DFT results

BaVO$_{3}$ (C222$_{1}$) / r2SCAN+U / K$_{0}$: 126 GPa
monoclinic UK₃I₂Cl₆ (C2/m, monoclinic) / HSE06 / computed bandgap energy: 1.67 eV
ordered Cd$_{0.75}$Hg$_{0.25}$S$_{0.5}$Se$_{0.5}$ (R$\bar{3}$m) / N12 (remark: doubtful: it includes the strain energy of another functional's geometry) / enthalpy of formation: -0.27 eV atom⁻¹
crystalline Ir on amorphous HfO2 with 7 O/nm² between them / r2SCAN (remark: a learned potential made the glass; this method failed its lab check) / eWF: 6.111 eV
L21 Ni$_{2}$HfAl / B3LYP / net magnetic moment μ: 0.00 μ_B/atom
KSnAs(10$\bar{1}$0) (P6$_{3}$mc)/InP(100) (F$\bar{4}$3m) junction / r2SCAN+rVV10 / shortest nearest-neighbor distance across the interface: 2.64 angstrom
ZrTaNbN (P4mm), m/n superlattice, m = 1, n = 1 / LDA (remark: doubtful: it includes the strain energy of another functional's geometry) / enthalpy of formation: -1.03 eV atom⁻¹
L21 MnCo$_{2}$Al, +1.2% equibiaxial strain in (111) / PBEsol+SOC / net magnetic moment μ: 1.01 μ_B/atom [measured: unstrained MnCo2Al (Fm-3m): saturation moment per atom 1.018 μB]
LiAcBiH (P3m1) / r2SCAN / m$_{e}$* (DOS): 0.34 mₑ / N$_{C}$ (300 K): 4.9e+18 cm^-3 / E$_{CB2}$ − E$_{CB1}$: 1.70 eV / hole effective mass: 1.3 mₑ / hole DOS effective mass: 1.4 mₑ / effective density of states at the valence band edge at room temperature: 4e+19 cm^-3
AgCuSb (F$\bar{4}$3m) / HSE06 (remark: doubtful: it includes the strain energy of another functional's geometry) / enthalpy of formation: 0.18 eV atom⁻¹
YNi2SiGe (Pma2), 2 + 2 superlattice / HSE12s / cell volume per atom: 15.1 A^3/atom
BaFe$_{4}$O$_{7}$ (P$\bar{3}$1c) / r2SCAN+U / cell volume per atom: 13.3 A^3/atom [measured: BaFe4O7 (P63/m): volume 13.27 Å³/atom (diffraction)]
FeNiRh$_{4}$Ga$_{2}$ (P4/mmm) / r2SCAN / bare plasma frequency ω$_{pl}$: 4.40 eV / root-mean-square Fermi velocity: 3.94 ×10⁵ m/s / ρλ: 16.4 ×10⁻¹⁶ Ω m² / minimum plasma frequency: 4.19 eV / ħω_p (max): 4.51 eV / ρλ product along the best axis: 14.4 ×10⁻¹⁶ Ω m²
La$_{8}$Ir$_{3}$PTe$_{4}$ (R$\bar{3}$m) / r2SCAN+rVV10 / ⟨ε$_{2}$^inter⟩ (800–2500 nm): 7.2
Cr7C3 (Pnma) / PBE / enthalpy of formation: -0.11 eV atom⁻¹ [measured: formation enthalpy -149.2 kJ/mol (298 K, adiabatic oxygen combustion calorimetry)]
LiTaO$_{2}$ (P6$_{3}$/mmc), oxygen vacancy defect (VO) / HSE06 / (-/0) defect level above the top of the valence band: 2.07 eV / (-/0) defect level below the bottom of the conduction band: 0.63 eV / (2-/-) defect level above the top of the valence band: 2.57 eV / (2-/-) defect level below the bottom of the conduction band: 0.13 eV
tetragonal Co₉SmSi₄ (I4/mcm, tetragonal) / r2SCAN / ε$_{2}$^inter(0.5 eV): 83 / ε$_{2}$^inter(0.75 eV): 70 / ε$_{2}$^inter(1 eV): 39 / ε$_{2}$^inter(1.25 eV): 31 / ε$_{2}$^inter(1.5 eV): 27 / ε$_{2}$^inter(2 eV): 19
AlSiBON glass (27.1 at.% Al, 10.6 at.% Si, 4.7 at.% B, 35.2 at.% O and 22.5 at.% N) / r2SCAN+rVV10 (remark: a learned potential made the glass) / electronic dielectric constant: 3.17 / static dielectric constant: 7.62
Dion–Jacobson CsNdTa$_{2}$O$_{7}$ (P4/mmm), electron carriers / HSE06 / S at carrier concentration 1e+18 cm⁻³ and T = 300 K: -466 μV K⁻¹ / S at carrier concentration 1e+19 cm⁻³ and T = 300 K: -268 μV K⁻¹ / S at carrier concentration 1e+20 cm⁻³ and T = 300 K: -82 μV K⁻¹ / S at carrier concentration 1e+21 cm⁻³ and T = 300 K: -19 μV K⁻¹
hexagonal Cu₂Fe₃Ho (P6/mmm, hexagonal) / PBEsol / cell volume per atom: 13.7 A^3/atom
Nd$_{2}$Co(SO$_{4}$)$_{2}$(TeO$_{3}$)$_{2}$ (P$\bar{1}$) / r2SCAN+U / C$_{24}$: -1.8 GPa / C$_{25}$: -7.9 GPa / C$_{26}$: -3.6 GPa / C$_{34}$: 9.9 GPa / C$_{35}$: -3.9 GPa / C$_{36}$: 10.3 GPa
Sr$_{2}$V$_{2}$O$_{7}$ (C2/m) / PBEsol / enthalpy of formation: -2.83 eV atom⁻¹
Ta$_{3}$WSi$_{2}$ (131) surface (Fmm2) / r2SCAN / specific surface energy: 2.66 J m⁻²
Fr$_{2}$CrSe$_{2}$ (Ibam) / r2SCAN+rVV10 / average QTAIM atomic volume of Fr: 44.3 Å3 / average QTAIM atomic volume of Cr: 14.4 Å3 / average QTAIM atomic volume of Se: 40.6 Å3
YSc$_{2}$Rh (Pnma) / r2SCAN / fractional change in magnetic moment per fractional change in volume: 0.65 / incompressibility K: 69.5 GPa
YScO2Te (P21/m) / HSE06 with spin–orbit coupling / thermoelectric power of the undoped crystal at 900 K with density-of-states scattering: 255 μV K⁻¹
TiIrGe (Pnma) / BEEF-vdW / average DOS within approximately ±0.4 eV of the Fermi level: 0.695 states/eV per atom
Tb$_{3}$Si$_{2}$S$_{8}$I (C2/c), for T = 300 K / r2SCAN / lattice contribution to the thermal conductivity parallel to a: 0.60 W m⁻¹ K⁻¹ / κ$_{L}$ along b: 0.81 W m⁻¹ K⁻¹ / lattice thermal conductivity along the c axis: 0.88 W m⁻¹ K⁻¹
Ta$_{2}$InSe$_{2}$S$_{2}$ (Cc), ordered Cc structure with 71% unlike-atom pairs / LDA (remark: doubtful: it includes the strain energy of another functional's geometry) / total energy with respect to the Imm2-ordered phase: 20.18 meV/atom
zircon-type ZrSiO$_{4}$, Hf$_{i}$ migration, charge state +4 / r2SCAN / migration barrier along [0 0 1]: 1.20 eV / upper-bound migration barrier for 3D percolation: 2.17 eV
SrCaNF (R3m), nitrogen-on-fluorine antisite defect (NF) / r2SCAN with HSE06 band edges (remark: further charges may be stable) / (2-/-) defect level above the top of the valence band: 1.30 eV / (2-/-) defect level below the bottom of the conduction band: 1.55 eV
Ni$_{7}$Ge (Fm$\bar{3}$m), neutral germanium vacancy defect (VGe), germanium chemical potential at its upper limit / r2SCAN / energy of formation: 2.49 eV